r2SCAN run on LiTlPdF6 in P42nm finished: formation enthalpy = -2.1 eV per atom
WC run on BaAgBi in P63/mmc (remark: doubtful: it includes the strain energy of another functional's geometry) finished: formation enthalpy = -0.7 eV per atom
r2SCAN run on Ti3IrSe6 in R-3 finished: formation enthalpy = -1.1 eV per atom
PBEsol run on Al2PSbO8 in Cmmm finished: formation enthalpy = -2.3 eV per atom
mBEEF run on Zr3In in P63/mmc finished: formation enthalpy = -0.3 eV per atom
r2SCAN run on Sc2PdPt2Zn in Ibam finished: formation enthalpy = -1.0 eV per atom
PBEsol run on Hf8Ru2CoRh in I4/mmm finished: formation enthalpy = -0.4 eV per atom
r2SCAN+rVV10 run on CuCoCr2Te6 in Cm finished: formation enthalpy = -0.2 eV per atom
r2SCAN+rVV10, corrected for spin-orbit coupling run on CsCl-type YIr finished: formation enthalpy = -0.8 eV per atom; vs experiment: formation enthalpy -132 kJ/mol, or -0.683 eV/atom (powder, direct synthesis calorimetry at 1473 K)
PBEsol run on PdGa4Al in I4/mcm finished: formation enthalpy = -0.3 eV per atom
PET-MAD-S 1.6 (machine-learned potential) run on ZrTiSi2 in Pmm2 finished: formation enthalpy = -0.5 eV per atom
r2SCAN+rVV10 run on Na3Au3Bi2 in R-3m finished: formation enthalpy = -0.3 eV per atom
SevenNet-0 (machine-learned potential) run on Cd3SnO in Pm-3m finished: formation enthalpy = -0.2 eV per atom
mBEEF run on Ga5P3Sb2 in R3m finished: formation enthalpy = -0.3 eV per atom
rVV10 run on NbO2At in Cmcm finished: formation enthalpy = -2.1 eV per atom
r2SCAN run on K3PaNb2O9 in P-3m1 finished: formation enthalpy = -3.0 eV per atom
r2SCAN+rVV10 run on La3InSe6 in Cmc21 finished: formation enthalpy = -1.9 eV per atom
r2SCAN run on Cu2HgSiSe2S2 in C2 finished: formation enthalpy = -0.4 eV per atom
LDA run on HfZr3Ni2 in P4mm finished: formation enthalpy = -0.3 eV per atom
r2SCAN run on Ta3Nb2C4N in C2/m finished: formation enthalpy = -0.8 eV per atom
r2SCAN+rVV10 run on KPdVO4 in P4/n finished: formation enthalpy = -1.9 eV per atom
r2SCAN+rVV10 run on YBiIn2O6 in P3 finished: formation enthalpy = -2.2 eV per atom
SevenNet-l3i5 (machine-learned potential) run on GaAlB2P4 in Amm2 finished: formation enthalpy = -0.3 eV per atom
rev-vdW-DF2 run on GeHfO4 in P21/c (remark: doubtful: it includes the strain energy of another functional's geometry) finished: formation enthalpy = -2.7 eV per atom